Computed values

r2SCAN meta-GGA run on Rb4La4Ta7ReO28 [Cm], (11-1) surface finished: surface energy = 0.83 J/m²
r²SCAN+rVV10 run on C8H20NiO4P2S4 [P21/c] finished: hole mass (along b) = 16 m_e, hole mass (along c) = 21 m_e
r²SCAN+rVV10 with HSE06 band edges run on Sr(001) on CaF2(110) (fluorite structure) finished: electron barrier = 1.64 eV
r2SCAN meta-GGA run on ZnGa₄ON₄ [Cmc2₁] finished: formation energy = -0.83 eV per atom
HSE06 hybrid DFT run on wurtzite cadmium telluride [P6₃mc], substitutional I impurity at the Te site (I_Te) finished: transition level above valence band (+1/0) = 1.60 eV, transition level below conduction band (+1/0) = 0.01 eV; vs measured: CdTe (F-43m): defect level below the conduction band 14 meV (for I, donor, Te site, photoluminescence)
r2SCAN meta-GGA run on ScRhNiZn [F-43m] finished: lowest optical phonon at the zone centre (negative if imaginary) = 163.9 cm⁻¹
r²SCAN+rVV10 run on C₇H₇N₃O₂S [P-1] finished: electron mass (at 26° from the normal to the ab plane) = 3.9 m_e, electron mass (at 6° from a) = 4.0 m_e, electron mass (at 13° from the normal to the ac plane) = 9.2 m_e
r2SCAN meta-GGA run on NiTeS₂ [R-3m] finished: unscreened plasma energy of free electrons = 3.71 eV, lowest plasmon = 20.61 eV, plasmonic quality −ε1/ε2 at 633 nm = 0.30, sunlight absorbed by an opaque piece = 39 %, daylight through a 10 nm film = 33 %, mean interband ε2 from 800 to 2500 nm = 39
r²SCAN+rVV10 run on InSb(111)A (F-43m)/TiS₂(0001) (P-3m1) finished: work of separation = 0.545 J/m², shortest distance across = 2.75 Å, interface dipole = -1.76 eV
HSE06 with spin–orbit coupling run on cubic sodium tetraselenophosphate [I-43m], holes finished: highest power factor over relaxation time (with a coefficient of at least 100 microvolt per K, 600 K) = 22 ×10¹⁰ W/(m K² s)
r²SCAN+rVV10 run on ScTa₃N₆ [Ia-3] finished: density = 9.57 g/cm³, energy above competing phases = -10 meV/atom, cohesive energy = 7.32 eV/atom
r²SCAN with HSE06 band edges run on HgP₂ [P4₃2₁2], P vacancy defect (Vac_P), Wyckoff position 8b at (0.02, 0.02, 0.63) (remark: further charges may be stable) finished: emission width at 300 K (electron capture at charge 0) = 0.26 eV
HSE06 hybrid DFT run on alpha-aluminum oxide, La–Y defect pair (La_Al–Y_Al) finished: binding energy (positive if they attract) (La_Al(+1) + Y_Al(+1) → La_Al–Y_Al(+2)) = 0.37 eV, binding energy (positive if they attract) (La_Al(+1) + Y_Al(0) → La_Al–Y_Al(+1)) = 0.33 eV, binding energy (positive if they attract) (La_Al(0) + Y_Al(0) → La_Al–Y_Al(0)) = 0.16 eV, binding energy (positive if they attract) (La_Al(0) + Y_Al(0) + e⁻ → La_Al–Y_Al(-1)) = 0.34 eV
r²SCAN+rVV10 run on glassy HfAlLaON (27.8 at.% Hf, 6.8 at.% Al, 3 at.% La, 46.8 at.% O and 15.6 at.% N) (remark: a learned potential made the glass) finished: Cahill-Pohl minimum thermal conductivity at 300 K = 0.91 W/(m K), Cahill-Pohl minimum thermal conductivity at high temperature = 1.0 W/(m K), longitudinal speed of sound = 4.80 km/s, transverse speed of sound = 2.55 km/s
r²SCAN+rVV10 run on Pb₃(AsO₄)Br₃ [R3m] finished: electron mass (in the ab plane) = 1.2 m_e, electron mass (along c) = 1.8 m_e
r2SCAN meta-GGA run on YRhAs [Pnma] finished: nearest neighbours (Rh–As) = 2.54 Å, nearest neighbours (Y–As) = 2.92 Å
r2SCAN meta-GGA run on RbNaO [P4/nmm] finished: rms displacement at 298 K (Rb, c) = 0.135 Å, rms displacement at 298 K (Rb, perpendicular to c) = 0.157 Å, rms displacement at 298 K (Na, c) = 0.131 Å, rms displacement at 298 K (Na, perpendicular to c) = 0.112 Å, rms displacement at 298 K (O, c) = 0.120 Å, rms displacement at 298 K (O, perpendicular to c) = 0.113 Å
HSE06 hybrid DFT run on SrPtGeSi [Cmcm] finished: computed band gap = 0.00 eV
r²SCAN with spin–orbit coupling run on Bi₂MoO₆ [Cmce], holes (remark: The undoped crystal's own electrons and holes change the coefficient by 10 μV/K or more up to 10¹⁹ per cm³ at 600 K and up to 10²⁰ at 900 K, and the second set's often at heavier doping and lower temperature too. Those values, of which some even have their sign reversed, hang on the gap, and on giving electrons and holes the same relaxation time. r2SCAN usually makes a gap too narrow) finished: Seebeck coefficient at 600 K (doping 1e+18 per cm³) = -258 μV/K, Seebeck coefficient at 600 K (doping 1e+19 per cm³) = 255 μV/K, Seebeck coefficient at 600 K (doping 1e+20 per cm³) = 410 μV/K, Seebeck coefficient at 600 K (doping 1e+21 per cm³) = 220 μV/K
r2SCAN meta-GGA run on Na₂SnOsO₆ [R3] (remark: the magnetic order is undecided) finished: magnetic moment = 0.00 μB per atom
HSE06 with spin–orbit coupling run on Ba₃(BO₃)As [P6₃/mmc], electrons finished: Seebeck coefficient at 900 K (doping 1e+18 per cm³) = -747 μV/K, Seebeck coefficient at 900 K (doping 1e+19 per cm³) = -548 μV/K, Seebeck coefficient at 900 K (doping 1e+20 per cm³) = -352 μV/K, Seebeck coefficient at 900 K (doping 1e+21 per cm³) = -171 μV/K
DFT (PBEsol) run on Cs2MgSn3Se8 [P212121] finished: lattice constant a = 7.892 Å, lattice constant b = 12.705 Å, lattice constant c = 18.384 Å; vs measured: a = 7.905, b = 12.766, c = 18.474 Å (293 K, diffraction, on the paper's own axes)
r²SCAN+rVV10 run on CaMnBr5Cl [P1] finished: volume = 29.1 Å³ per atom
r²SCAN+rVV10 shifted to the HSE06 gap run on C₁₄H₁₂FNO₂ [Pc] finished: computed onset above band gap = 0.04 eV, onset of direct absorption at 10 per μm = 3.66 eV, direct absorption at 589 nm = 0.00 per μm